First-principles data

- chalcopyrite CuGaS2: BLYP isotropic shear modulus 34.7 GPa, isotropic modulus of elasticity E 87.8 GPa, effective isotropic Poisson ratio 0.265, elastic tensor component C11 91.2 GPa, elastic tensor component C12 46.9 GPa, elastic tensor component C13 47.7 GPa
- γ'-MoC (P63/mmc): vdW-DF-cx isotropic shear modulus 145 GPa, isotropic modulus of elasticity E 381 GPa, effective isotropic Poisson ratio 0.319, elastic tensor component C11 531 GPa, elastic tensor component C12 170 GPa, elastic tensor component C13 327 GPa; vs measured: MoC (hexagonal): Poisson's ratio = 0.204
- cubic BaSnO3: RPBE isotropic shear modulus 82.6 GPa, isotropic modulus of elasticity E 202 GPa, effective isotropic Poisson ratio 0.222, elastic tensor component C11 226 GPa, elastic tensor component C12 68.7 GPa, elastic tensor component C13 68.7 GPa; vs measured: shear modulus = 99.9 GPa (cubic, ceramic), Young's modulus = 244 GPa (powder, ultrasonic pulse-echo), Poisson's ratio = 0.221 (polycrystal, 95% dense, ultrasonic pulse-echo)
- fluorite CdF2: r2SCAN+D4 isotropic shear modulus 35.2 GPa, isotropic modulus of elasticity E 95.8 GPa, effective isotropic Poisson ratio 0.361, elastic tensor component C11 194 GPa, elastic tensor component C12 76.1 GPa, elastic tensor component C13 76.1 GPa; vs measured: shear modulus = 33 GPa, Poisson's ratio = 0.36 (fluorite, 295 K, Hill average of single-crystal constants, ultrasonic pulse), C11 = 182.7 GPa, C12 = 66.2 GPa (fluorite, single crystal, 295 K)
- LiIn (No. 227): SCAN isotropic shear modulus 22.6 GPa, isotropic modulus of elasticity E 56.3 GPa, effective isotropic Poisson ratio 0.248, elastic tensor component C11 49.8 GPa, elastic tensor component C12 30.9 GPa, elastic tensor component C13 30.9 GPa; vs measured: C11 = 56 GPa, C12 = 41.69 GPa (single crystal, 293 K, ultrasonic)
- antifluorite Mg2Ge (No. 225): BEEF-vdW isotropic shear modulus 42.8 GPa, isotropic modulus of elasticity E 99.8 GPa, effective isotropic Poisson ratio 0.166, elastic tensor component C11 107 GPa, elastic tensor component C12 21.3 GPa, elastic tensor component C13 21.3 GPa; vs measured: shear modulus = 46.9 GPa (single crystal, isotropic average of measured single-crystal elastic constants), C11 = 117.9 GPa, C12 = 23 GPa (sound velocities)
- reedmergnerite (NaSi3BO8): BEEF-vdW isotropic shear modulus 49.4 GPa, isotropic modulus of elasticity E 122 GPa, effective isotropic Poisson ratio 0.232, elastic tensor component C11 219 GPa, elastic tensor component C12 16.0 GPa, elastic tensor component C13 48.8 GPa
- MgIn2S4 (No. 74): r²SCAN isotropic shear modulus 29.4 GPa, isotropic modulus of elasticity E 77.6 GPa, effective isotropic Poisson ratio 0.320
- chalcopyrite ZnSiP2 (I-42d): r²SCAN isotropic shear modulus 60.3 GPa, isotropic modulus of elasticity E 149 GPa, effective isotropic Poisson ratio 0.235, elastic tensor component C11 150 GPa, elastic tensor component C12 62.1 GPa, elastic tensor component C13 68.1 GPa
- W: vdW-DF2 isotropic shear modulus 131 GPa, isotropic modulus of elasticity E 337 GPa, effective isotropic Poisson ratio 0.292, elastic tensor component C11 453 GPa, elastic tensor component C12 178 GPa, elastic tensor component C13 178 GPa; vs measured: shear modulus = 150 GPa (soft), Young's modulus = 407 GPa (bcc, 298 K), Poisson's ratio = 0.29 (soft), C11 = 523.27 GPa (bcc, single crystal, 300 K, adiabatic), C12 = 204.53 GPa (bcc, single crystal, 300 K)
- sillenite Bi12SiO20: rVV10 isotropic shear modulus 32.3 GPa, isotropic modulus of elasticity E 82.5 GPa, effective isotropic Poisson ratio 0.277, elastic tensor component C11 123 GPa, elastic tensor component C12 31.0 GPa, elastic tensor component C13 31.0 GPa; vs measured: shear modulus = 33 GPa, Young's modulus = 84 GPa, Poisson's ratio = 0.28, C11 = 129 GPa (sillenite), C12 = 30.2 GPa
- Si2ON2 (Cmc21): PBE+D3 isotropic shear modulus 93.0 GPa, isotropic modulus of elasticity E 218 GPa, effective isotropic Poisson ratio 0.175, elastic tensor component C11 279 GPa, elastic tensor component C12 55.9 GPa, elastic tensor component C13 37.3 GPa; vs measured: shear modulus = 100 GPa (ceramic, 99.6% dense), Young's modulus = 230 GPa (ceramic, extrapolated to zero porosity, MgO additive, ultrasonic phase comparison), Poisson's ratio = 0.2 (ceramic, hot pressed with 5 wt% MgO, 99% dense)
- strontianite (SrCO3) (Pnma): rev-vdW-DF2 isotropic shear modulus 31.8 GPa, isotropic modulus of elasticity E 81.6 GPa, effective isotropic Poisson ratio 0.284, elastic tensor component C11 74.2 GPa, elastic tensor component C12 33.2 GPa, elastic tensor component C13 43.6 GPa; vs measured: shear modulus = 32 GPa (strontianite (aragonite type), single crystal, 298 K, from single-crystal stiffnesses, Brillouin spectroscopy)
- LiSrAlF6 (LiSAF): r2SCAN+D3 isotropic shear modulus 32.4 GPa, isotropic modulus of elasticity E 83.8 GPa, effective isotropic Poisson ratio 0.294, elastic tensor component C11 109 GPa, elastic tensor component C12 42.3 GPa, elastic tensor component C13 50.5 GPa; vs measured: Young's modulus = 109 GPa (trigonal, 300 K)